Calculated properties

Crystal & Space group & System & measured & Theory & Remark & Computed band gap [eV] \\
\hline
antiperovskite Ca3SnO & Pm-3m & - & - & r2SCAN+rVV10 & doubtful: the gap is so narrow that the bands may be crossed or inverted & 0.12 \\
GaSnSe3 & P-31m & - & - & LDA (VWN) & - & 0.00 \\
BiCdSe2I & C2/m & - & - & HSE06 & - & 2.03 \\
Cs2Tl4O7 & P-31m & - & - & HSE06 & - & 1.11 \\
Co2NiCu3Sn6 & R-3 & P = 8 GPa & - & r2SCAN+SOC & - & 0.00 \\
BiSe2 & P-1 & - & - & HSE06+D3 & doubtful & 1.13 \\
TiNbP2 & P-3m1 & - & - & HISS & - & 0.00 \\
Ag2SnSe3 & Cmc2_1 & - & Ag2SnSe3 (phase not stated): band gap 0.81 eV (293 K, photoelectric measurements) & LDA & doubtful: the gap is so narrow that the bands may be crossed or inverted & 0.02 \\
CsInO2 & Pbca & - & - & HSE06 & - & 3.45 \\
SnSiO3 & P2/c & - & - & HSE06 & - & 3.39 \\
Sc2InAlN4 & C2/m & -2.4% uniaxial strain parallel to [100] & - & B1WC & - & 2.67 \\
C16H22Br6F2N2Sn & P-1 & - & optical gap 2.58 eV & DD-PBE0 & - & 3.99 \\
Li3Sr2IrO6 & P-1 & - & - & HSE06 & - & 1.88 \\
Ta2O5 & Cmmm & - & Ta2O5 (phase not stated): band gap 4.2 eV (300 K) & HSE06 & - & 3.57 \\
Ba2CaRe2N6 & C2/m & - & - & HSE06 & - & 2.85 \\
scheelite-type ScVO4 & - & - & ScVO4 (I41/amd): optical gap 3.49 eV (77 K, lowest band of the luminescence excitation spectrum) & evGW0 & - & 4.55 \\
Ag2SnTe3 & Cc & - & Ag2SnTe3 (phase not stated): band gap 0.08 eV (electrical) & r2SCAN+rVV10 & - & 0.10 \\
CsTl2IrBr8 & P2/m & - & - & HSE06 & - & 0.00 \\
TiNi5 & Cmmm & +0.75% biaxial strain in the (001) plane & - & HSE06 & - & 0.00 \\
WCuAl2 & P4/mmm & - & - & r2SCAN & - & 0.00 \\
BeCdGe2P4 & I-4 & - & - & HSE06 & - & 1.72 \\
rock-salt NaBr & Fm-3m & - & band gap 7.1 eV & PBE & - & 4.06 \\
Ba2PdCuSb2 & P-6m2 & - & - & r2SCAN+rVV10 & - & 0.00 \\
Tl2BaPaF8 & I-4m2 & - & - & HSE06 & - & 2.83 \\
NaTlGa2Te3 & C2/m & - & - & an optimally tuned hybrid with spin-orbit coupling & - & 1.46 \\
ordered Cs0.25Rb0.75Se3 & P1 & - & - & HSE06 & - & 1.97 \\
Chevrel-phase NdMo6Se8 & - & - & band gap 0 eV (Chevrel, a metal, no gap) & r2SCAN & 4f levels left out & 0.00 \\
Al2TeO6 & P-31m & - & - & HSE06 & - & 3.78 \\
RbK3Tl4Cl8 & R-3m & - & - & HSE06 & - & 4.47 \\
Fr2AgScF6 & Fm-3m & - & - & HSE06 & - & 5.55 \\
Ti5Pt4NiGe5 & R3m & P = 1.5 GPa & - & AM05 & - & 0.81 \\
ordered WS1.5Te0.5 & C2/m & two-dimensional (2D) nanosheet, 4 layers thick & - & HISS & - & 1.33 \\